Task: estimate the B3PW91 result for KNa2ZnH5 (Immm).
Answer: computed minimum direct band gap 3.394 eV

Q: What does PBEsol+D3(BJ) give for moganite (SiO2) (C2/c)?
A: The computed minimum direct band gap is 6.013 eV.
In the lab, SiO2 (P42/mnm) shows an optical gap of 8.75 eV (single crystal, 290 K, optical absorption threshold).

Task: estimate the GW (G₀W₀@r²SCAN) result for Cd5Se4Te (R3m).
Answer: computed minimum direct band gap 0.987 eV
Measurements on CdSe0.8Te0.2 (alloy, P63mc) find a band gap of 1.56 eV (film, optical absorption).

Q: What does DD-RSH-CAM give for wurtzite BeO (P63mc) (+1% biaxial strain in the (10-10) plane)?
A: The computed minimum direct band gap is 11.74 eV.
In experiments on unstrained BeO (P63mc), the band gap is 10.6 eV.

Task: estimate the DFT-PBEsol result for GaSb (under 2 GPa).
Answer: computed minimum direct band gap 0.268 eV
Experimentally, GaSb (zincblende, F-43m) at ambient pressure has a band gap of 0.81 eV (4 K).

Task: estimate the SCC-DFTB (tight binding) result for 2H-Si ((11-20) plane strained biaxially by -2%).
Answer: computed minimum direct band gap 1.491 eV
In experiments on unstrained Si (phase not stated), the smallest direct gap is 3.4 eV (4.2 K, at Γ point).

Task: estimate the DFT-HSE06 result for 8H-ZnS (initial space group P63mc).
Answer: computed minimum direct band gap 3.311 eV
Experimentally, ZnS (P63mc) has a band gap of 3.83 eV (8H).

Task: estimate the r²SCAN0 result for In2CaGeCl6 (R3).
Answer: computed minimum direct band gap 5.302 eV

Task: estimate the PBE0 result for ilmenite NbLiO3.
Answer: computed minimum direct band gap 6.285 eV
Experiment gives NbLiO3 (R3c) a smallest direct gap of 3.9 eV (single crystal, 298 K, direct transition).

Task: estimate the DFT-HSE06 result for the (110) surface of half-Heusler VRuSb (F-43m) (12.7 Å film).
Answer: computed minimum direct band gap 0.826 eV

Task: estimate the DFT-HSE06 result for AgRaSF (P4/nmm).
Answer: computed minimum direct band gap 2.280 eV and hole effective mass (harmonic mean over directions) 0.799 m0

Task: estimate the DFT-HSE06 result for BaPO3 (Fm-3m).
Answer: computed minimum direct band gap 3.218 eV

Q: What does DFT (LDA) give for Bi3Mg2As (C2)?
A: The computed minimum direct band gap is 0.340 eV.

Task: estimate the DFT-HSE06 result for Mg3BN3 (P4/mmm).
Answer: computed minimum direct band gap 1.592 eV, arithmetic mean of the Voigt and Reuss shear moduli 57.46 GPa, VRH Young's modulus 149.5 GPa, elastic stiffness coefficient c11 292.9 GPa, elastic stiffness coefficient c12 17.65 GPa and elastic stiffness coefficient c13 53.64 GPa

Task: estimate the MGGAC result for InP ((110) plane strained biaxially by +1%).
Answer: computed minimum direct band gap 1.626 eV
As measured, unstrained InP (F-43m) has a band gap of 1.3 eV (300 K).

Q: What does PBEsol+D3(BJ) give for BaSe3 (P-421m) (under 1 GPa)?
A: The computed minimum direct band gap is 0.956 eV.
In experiments on BaSe3 (P-421m) at ambient pressure, the smallest direct gap is 1.7 eV (powder, optical absorption edge).